DFT results

[BEEF-vdW] B2 ScAg: lattice constant a = 3.459 Å; vs experimental value: a = 3.412 Å (experimental lattice constant quoted from earlier work)
[r2SCAN] akermanite Ca2MgSi2O7: lattice constant a = 7.821 Å, c lattice constant = 4.984 Å; vs experimental value: a = 7.833, c = 5.007 Å (293 K, Guinier-Lenné powder XRD)
[r2SCAN] orthorhombic SrPd5Ge2 (Immm), at p = 12 GPa: lattice constant a = 3.831 Å, unit cell dimension b = 7.070 Å, c lattice constant = 9.722 Å, ρ = 9.649 g/cm3, average nearest-neighbor distance = 2.485 Å, shortest Pd nearest-neighbour distance = 2.394 Å
[r2SCAN] trigonal AlSiCN (P3m1), -1.6% strain applied along the [11-20] axis: lattice constant a = 3.086 Å, c lattice constant = 5.030 Å, ρ = 3.279 g/cm3, average nearest-neighbor distance = 1.840 Å, shortest Al nearest-neighbour distance = 1.889 Å, maximum distance from Al to its first-shell neighbors = 1.999 Å
[PBEsol] orthorhombic CrRh (Pmma): lattice constant a = 4.142 Å, unit cell dimension b = 2.627 Å, c lattice constant = 4.553 Å, ρ = 10.38 g/cm3, average nearest-neighbor distance = 2.547 Å
[PBE] δ-NaAsSe2: lattice constant a = 5.913 Å, unit cell dimension b = 25.015 Å, c lattice constant = 12.126 Å; vs experimental value: a = 5.83, b = 24.27, c = 11.82 Å (diffraction, on the paper's own axes)
[r2SCAN] tetragonal MoB (I41/amd), -1.5% strain applied along the [001] axis: lattice constant a = 3.127 Å, c lattice constant = 16.71 Å, ρ = 8.677 g/cm3, average nearest-neighbor distance = 2.092 Å, shortest Mo nearest-neighbour distance = 2.318 Å, maximum distance from Mo to its first-shell neighbors = 2.466 Å; vs experimental value: unstrained MoB (Bg, I41/amd): a = 3.12, c = 17 Å; unstrained MoB (α, I41/amd): density 8.65 g/cm³